Computed values

We ran PBE on CePt in Cmcm and found that its lattice parameter a is 3.861 Å, its b-axis lattice constant is 11.135 Å and its unit-cell edge length c is 4.408 Å. When it is measured, a = 3.884, b = 10.845, c = 4.516 Å (diffraction, on the paper's own axes).
When tetragonal Ir4Rh4Zn4Al3In in #111 is calculated with PBEsol, the V/N is 13.6 A^3/atom.
When hexagonal LaAgCd in #187 is calculated with r2SCAN, the interband imaginary permittivity ε″ at 0.5 eV is 68, the interband imaginary permittivity ε″ at 0.75 eV is 64, the interband imaginary permittivity ε″ at 1 eV is 43, the interband imaginary permittivity ε″ at 1.25 eV is 34, the interband imaginary permittivity ε″ at 1.5 eV is 24 and the interband imaginary permittivity ε″ at 2 eV is 12.
We ran r2SCAN on hexagonal MgAg2Ga in #194 and found that its volume-normalized absorption cross section of a small nanosphere in water (400–700 nm) is 15 μm²/μm³ and its volume-normalized absorption cross section of a small nanosphere in water (700–1350 nm) is 4.4 μm²/μm³.
When orthorhombic Nb2BC in #38 (using the V2BC cell parameters) is calculated with PBEsol, the lowest zone-center optical phonon frequency (negative if imaginary) is 288.4 1/cm.
When Pca21 Bi2MoO6(120) on 4H SiC(11-20) is calculated with r2SCAN+rVV10, the interfacial work of separation is 1.44 J/m², the closest atomic contact across the interface is 1.64 Å and the interfacial dipole is -0.538 eV.
When rhombohedral YNiSi2 in #166 is calculated with r2SCAN, the interband ε2 averaged over 800–2500 nm is 14.
When C12H12BIN2O3 in P-1 is calculated with HSE06, the calculated minimum direct band gap is 3.61 eV, the bandgap calculated with spin–orbit coupling (SOC) is 3.47 eV and the calculated smallest direct gap including spin–orbit coupling (SOC) is 3.55 eV.
We ran MGGAC on orthorhombic Ba5SSe4 in #71 and found that its orientationally averaged effective hole mass (harmonic average) is 0.625 m₀.
We ran r2SCAN on tetragonal Ti4CoGe in #124 and found that its V/N is 15.6 A^3/atom.
When tetragonal BaSr4Au2O8 in #139 is calculated with r2SCAN, the position of the strongest infrared absorption band is 534 1/cm, the IR intensity of the most intense mode is 3686 km/mol, the total infrared absorption intensity is 7824 km/mol and the wavenumber of the highest-lying longitudinal polar phonon is 625 1/cm.
We ran HSE06 on O migration by the interstitial mechanism in BN (zinc-blende, charge 0) (remark: this method missed its lab check) and found that its barrier to long-range migration in 3D is 2.50 eV.